Computed values

Crystal & Space group & System & Method & Remark & Result & measured \\
\hline
InAsSe3 & Cmc21 & Fe on As's site, in the growth that favours it most & r2SCAN+rVV10 with HSE06 band edges & - & defect formation energy at mid-gap 0.51 eV & - \\
Fe₂AsTe₃ & Pm, No. 6 & - & r²SCAN & - & plasma frequency 1.85 eV; r.m.s. Fermi speed 3.89 ×10⁵ m/s; resistivity–mean free path product (ρλ) 58.5 ×10⁻¹⁶ Ω m²; ωp,min 1.29 eV; largest principal plasma frequency 2.30 eV; product of resistivity and electron mean free path along the most favourable axis 40.4 ×10⁻¹⁶ Ω m² & - \\
Be₂HgBaF₈ & C2/m, No. 12 & - & HSE & - & calculated min. direct gap 5.93 eV; calculated band gap including spin-orbit coupling 5.53 eV; calculated SOC-corrected minimum direct gap 5.78 eV & - \\
HfSiO4 & I41/amd & - & r2SCAN shifted to the HSE06 gap & - & E_onset (direct absorption, α = 1/μm) 7.63 eV; calculated absorption onset relative to the band gap 0.39 eV; E_onset (direct absorption, α = 10/μm) 7.65 eV; α_direct at λ = 589 nm 0.00 per μm; theoretical maximum power conversion efficiency of a 0.5 μm thick solar cell from direct absorption 0.0 % & - \\
21R-Mn₅Ca₂Ba₇O₂₀ & - & - & r2SCAN+U & - & calculated min. direct gap 0.95 eV; calculated band gap including spin-orbit coupling 0.81 eV & - \\
C₁₂H₁₀Hg & P2₁/c, No. 14 & - & r2SCAN+rVV10 & - & DOS effective mass md* of the conduction band 1.4 m_e; effective DOS Nc (T = 300 K) 4.3e+19 cm^-3; energy of the next conduction band above the lowest one 0.07 eV; hole effective mass mp* 2.3 m_e; hole density-of-states effective mass 4.3 m_e; effective density of states in the valence band at room temperature 2.2e+20 cm^-3 & - \\
B₃GaSb₄ & P3m1, No. 156 & - & r²SCAN & - & minimum optical phonon frequency ω_min at the Γ point (imaginary modes negative) 48.19 1/cm & - \\
amorphous Hf₃₃.₃₃O₆₆.₆₇ & - & silver in an interstitial position, mean across sites & HSE & this method missed its lab check; a learned potential made the glass; only 2 of 6 sites gave a value & vertical CTL (+2 → +3) vs. VBM -0.53 eV; vertical transition level (+2 → +3), depth below the conduction band minimum 6.02 eV & - \\
PdV₂N & Pmmn, No. 59 & - & r2SCAN + spin-orbit coupling & - & μ_orb of Pd (spins ∥ c) -0.003 μB; orbital moment μL of Pd for spins parallel to the a axis -0.001 μB & - \\
wolframite indium tantalate & P2/c, No. 13 & - & PBEsol, Reuss's bound at 300 K, on the crystal relaxed again in that & - & compression modulus 176 GPa & bulk modulus 179 GPa (powder, X-ray diffraction under pressure) \\
CaAl2Si2-type Mg₂BaAs₂ & P-3m1, No. 164 & potassium atom occupying a barium lattice site, at the defect's most favorable μ limit & r2SCAN+rVV10 with HSE06 band edges & - & defect formation energy at mid-gap -0.15 eV & - \\
InPd₂Pu₂ & P4/mbm, No. 127 & - & r²SCAN & - & largest spin magnetic moment in an atom-centered sphere 4.90 μB; energy by which the best altermagnetic configuration is favored over the best non-altermagnetic one -36 meV per magnetic atom & - \\
TlBiTe & Pnma & - & GGA-PBEsol & - & density 8.851 g/cc; mean nearest-neighbour distance 3.061 Å; length of lattice vector a 19.71 Å; b-axis lattice constant 4.488 Å; unit cell dimension c 4.589 Å; average Tl-site bond length (4 nearest neighbors) 3.347 Å & - \\
TlNd & Pm-3m, No. 221 & - & r²SCAN & - & maximum phonon energy 17 meV & - \\
V2Ru3Ir3 & Pm & - & r²SCAN & - & imaginary dielectric function ε2 (interband only) at 3 eV 36; imaginary dielectric function ε2 (interband only) at 5 eV 11 & - \\
La2RhGa3 & Fmmm & - & r²SCAN & - & enthalpy of formation -0.78 eV per atom & - \\
Li(100) (Im-3m) on ZrN(100) (Fm-3m) & - & - & r2SCAN+rVV10 & - & work of separation (WoS) 1.50 J/m²; minimum interfacial distance 1.98 Å; junction contact potential 0.903 eV & - \\
rhombohedral bismuth ferrite & R3c, No. 161 & - & r2SCAN+U & - & root-mean-square displacement of bismuth along the c axis at 298 K 0.078 Å; root-mean-square displacement of bismuth perpendicular to the c axis at 298 K 0.088 Å; root-mean-square displacement of iron along the c axis at 298 K 0.076 Å; root-mean-square displacement of iron perpendicular to the c axis at 298 K 0.073 Å; root-mean-square displacement of oxygen along the c axis at 298 K 0.089 Å; root-mean-square displacement of oxygen perpendicular to the c axis at 298 K 0.090 Å & - \\
GaZn₂CuS₄ & I-42m, No. 121 & conduction-band electrons & r2SCAN + spin-orbit coupling & - & thermopower at 600 K for a doping level of 1e+18 cm⁻³ -375 μV/K; thermopower at 600 K for a doping level of 1e+19 cm⁻³ -189 μV/K; thermopower at 600 K for a doping level of 1e+20 cm⁻³ -61 μV/K & - \\
La₂SiO₅(010) (P2₁/c) on W(100) (Im-3m) & - & - & r2SCAN+rVV10 & an idealized interface; this method failed its lab check & inverse interfacial capacitance density including ionic relaxation -1.6 m²/F; static EOT adder with relaxed ions -0.5 Å & - \\
InScSr (100) surface & P4/nmm, No. 129 & 4.9 Å thick film & DFT-LDA & - & surface ionization potential (IP) 1.85 eV & - \\
Pbam Ru5Si3(010) on R-3m Sr2NI(0001) & - & - & r2SCAN+rVV10 & this method failed a lab check: work of separation & work of separation (WoS) 0.57 J/m² & - \\
UBaRbI₆ & P-31c, No. 163 & - & r2SCAN+U & - & barycentre of the filled part of the U 5f band referenced to the valence band edge Ev -0.07 eV; I 5p electron count per atom (filled states) 5.5; barycentre of the filled part of the I 5p band referenced to the valence band edge Ev -2.34 eV & - \\
ordered MgBr₀.₅I₁.₅ & Pm, No. 6 & ε_[010] = +1.5%, uniaxial & r2SCAN+D3(BJ) & - & strain energy 1.037 meV per atom; tension-positive uniaxial stress 0.668 GPa & - \\
YbNiAl & P-62m & - & r²SCAN & - & g(EF) 1.10 per eV per atom & - \\
AgRhSc₂ & P4/mmm, No. 123 & - & r²SCAN & - & volume 18.1 Å³ per atom & - \\
Sn₄Pd₄Ca₃ & Immm, No. 71 & - & r²SCAN & - & ρ × λ (worst axis) 33.8 ×10⁻¹⁶ Ω m² & - \\
MgHgSn2O6 & R3 & - & GGA-PBEsol & - & volume 12.3 Å³ per atom & - \\
PbVO2(SeO3)F & Pbca & - & vdW-DF-cx & - & enthalpy of formation -1.77 eV per atom & - \\
NbAlW2Ru4Co8 & I4mm & - & r²SCAN & - & enthalpy of formation 0.04 eV per atom & - \\
Mg3Cu3Ge & R-3m & - & PET-MAD-S 1.6 (machine-learned potential) & - & compression modulus 72 GPa & - \\
RbGeP & R3m & - & r²SCAN & - & enthalpy of formation -0.32 eV per atom & - \\